DFT-PBEsol gives BaYSe2F in P4/mmm an elastic constant C13 of 17.35 GPa, an elastic constant C33 of 158.8 GPa, an elastic constant C44 of 20.00 GPa, a Poisson's ratio (Hill average) of 0.266, a longitudinal speed of sound in a polycrystal of 4.549 km/s and a transverse speed of sound in a polycrystal of 2.567 km/s.
DFT-r2SCAN gives RbTlAs2O6 in C2/c a calculated band gap of 3.52 eV.
r2SCAN+rVV10 shifted to the HSE06 gap predicts that CsK2BiCl6 in C2/c has a refractive index at 589 nm (at 8° from c) of 1.84, a refractive index at 589 nm (along b) of 1.84 and a refractive index at 589 nm (nearly perpendicular to the bc plane) of 1.86.
r2SCAN+rVV10 with HSE06 band edges gives a N_Se center in MgZnSe2 in Cm (Wyckoff site 2a, (x, y, z) = (0.44, 0, 0.8), atomic chemical potentials minimizing the defect formation energy) (remark: further charges may be stable) a formation energy with Fermi level in mid gap of 1.49 eV.
r2SCAN+rVV10 gives MgSb4Te7 in P-3m1 a hole mass (harmonic mean over directions) of 0.154 m_e.
In the lab, unstrained PdTe (P63/mmc) shows an electron–phonon coupling constant of 0.7 (polycrystal, by McMillan's formula, McMillan formula from Tc and a Debye temperature of 200 K). DFT-r2SCAN predicts that kotulskite (PdTe) (under biaxial strain of +2.4% in the (10-10) plane) has a lowest optical phonon at the zone centre (negative if imaginary) of 67.91 cm⁻¹, an electron-phonon coupling constant λ of 0.754 and an electrons' mean free path at 300 K of 4.480 nm.
r2SCAN+U+rVV10 gives NiAl2Cl8 in C2/c a mean on site force constant (Ni) of 112 N/m, a mean on site force constant (Al) of 261 N/m and a mean on site force constant (Cl) of 105 N/m.
DFT-r2SCAN gives Nb2Ni3Al in P63/mmc an absorption of a small sphere in water (400 to 700 nm) of 12 μm²/μm³ and an absorption of a small sphere in water (700 to 1350 nm) of 4.1 μm²/μm³.
DFT-r2SCAN predicts that half-Heusler HfIrSb (evaluated at temperature T = 600 K) has a frequency below which heat is carried in 100 nm grains (50%) of 93 cm-1 and a frequency below which heat is carried in 100 nm grains (90%) of 148 cm-1.
HSE12 gives the (11-20) surface of MgScIr2Ga2 in P-3m1 (4.3 Å film) (remark: doubtful) a work function of 4.10 eV.
r2SCAN+rVV10 with HSE06 band edges predicts that Sr vacancy in Sr4SeS3 in C2/m (site 4i at 0.37 0 0.13) has a transition level above valence band (-1/-2) of 1.09 eV and a transition level below conduction band (-1/-2) of 2.18 eV.
DFT-r2SCAN gives Hf2MnCu in P4/mmm an absorption of a small sphere in water (400 to 700 nm) of 19 μm²/μm³ and an absorption of a small sphere in water (700 to 1350 nm) of 7.5 μm²/μm³.
DFT-HSE06 predicts that TaNb3B4 in Cm has a calculated band gap of 0.00 eV.
DFT-PBEsol predicts that ZnInGaS4 in I-4 has a static dielectric constant of 9.8.
HSE06 + SOC predicts that electrons in C4H5LiO6 in P21 has a Seebeck coefficient at 600 K (doping 1e+18 per cm³) of -816 μV/K, a Seebeck coefficient at 600 K (doping 1e+19 per cm³) of -617 μV/K, a Seebeck coefficient at 600 K (doping 1e+20 per cm³) of -419 μV/K and a Seebeck coefficient at 600 K (doping 1e+21 per cm³) of -217 μV/K.
DFT-r2SCAN gives a neutral V_S center in cubic CdS in F-43m (under sulfur-rich conditions) a unrelaxed formation energy of 3.67 eV and a change of net moment of 0.0 μB.